Computed values

MgZn2BeO4 (space group No. 121) by r2SCAN meta-GGA (remark: without LO-TO splitting) → top zone-centre optical mode 655 cm^-1
double perovskite La2CoIrO6 by PBEsol+U (remark: without LO-TO splitting) → top zone-centre optical mode 644 cm^-1
Ti2ZnGe (space group P4/mmm) by HSE06 hybrid DFT (remark: without LO-TO splitting) → top zone-centre optical mode 335 cm^-1
La15GdO24 (space group No. 5) by r2SCAN meta-GGA (remark: without LO-TO splitting) → top zone-centre optical mode 518 cm^-1
Y2Ni2Te (space group P-6m2), +2% biaxial strain in the (0001) plane by SevenNet-0 (machine-learned potential) (remark: without LO-TO splitting) → top zone-centre optical mode 156 cm^-1
BaPt4Mg (space group No. 216) by HSE06 hybrid DFT (remark: without LO-TO splitting) → top zone-centre optical mode 205 cm^-1
Ag3SiF7 (space group No. 8) by r2SCAN meta-GGA (remark: without LO-TO splitting) → top zone-centre optical mode 726 cm^-1
LiHfRhPb (space group F-43m) by PET-MAD-S 1.6 (machine-learned potential) (remark: without LO-TO splitting) → top zone-centre optical mode 347 cm^-1
Cs2SnCd2Te4 (space group C2/m), on the lattice of Rb2SnCd2Te4 by r2SCAN meta-GGA (remark: without LO-TO splitting) → top zone-centre optical mode 166 cm^-1
Co2ZrGe2 (space group No. 139), (110) in-plane biaxial strain of -1.6% by DFT (PBEsol) (remark: without LO-TO splitting) → top zone-centre optical mode 354 cm^-1
La2MgTe4 (space group No. 122) by r2SCAN+rVV10 (remark: has imaginary modes; without LO-TO splitting) → top zone-centre optical mode 188 cm^-1
In2Ga4PAs5 (space group No. 25) by r2SCAN meta-GGA (remark: without LO-TO splitting) → top zone-centre optical mode 359 cm^-1
MgInAlTe4 (space group No. 82), ε_[100] = +2%, uniaxial by DFT (PBEsol) (remark: without LO-TO splitting) → top zone-centre optical mode 318 cm^-1
Ti5Co4Ag (space group No. 123) by EAM (force field) (remark: doubtful: it relaxed to a cell whose proportions differ from the given one's by over 8%; without LO-TO splitting) → top zone-centre optical mode 296 cm^-1
Cu2BeSiS3Se (space group No. 8) by r2SCAN meta-GGA (remark: without LO-TO splitting) → top zone-centre optical mode 557 cm^-1
BN (space group F-43m) by rVV10 (remark: without LO-TO splitting) → top zone-centre optical mode 1007 cm^-1; vs experiment: highest zone-centre phonon = 1056 cm⁻¹ (zinc blende (cubic), Raman scattering)
AgCuNiF6 (space group No. 163) by r2SCAN+U (remark: without LO-TO splitting) → top zone-centre optical mode 461 cm^-1
YRh3P (space group No. 107) by DFT (PBEsol) (remark: without LO-TO splitting) → top zone-centre optical mode 470 cm^-1
rock-salt NaBr (space group Fm-3m) by DFT-LDA (remark: without LO-TO splitting) → top zone-centre optical mode 153 cm^-1; vs experiment: NaBr (Fm-3m): highest zone-centre phonon = 135 cm⁻¹ (film, far-infrared transmission)
Lu3AlO6 (space group No. 36) by r2SCAN meta-GGA (remark: without LO-TO splitting) → top zone-centre optical mode 769 cm^-1
ZnInAsSe (space group No. 160) by r2SCAN+rVV10 (remark: without LO-TO splitting) → top zone-centre optical mode 237 cm^-1
LiSeAsS (space group No. 8) by DFT (PBEsol) (remark: without LO-TO splitting) → top zone-centre optical mode 396 cm^-1
Sc2CF2 (space group No. 166) by r2SCAN+D3(BJ) (remark: without LO-TO splitting) → top zone-centre optical mode 686 cm^-1
LiLaS2 (space group No. 14) by r2SCAN meta-GGA (remark: without LO-TO splitting) → top zone-centre optical mode 454 cm^-1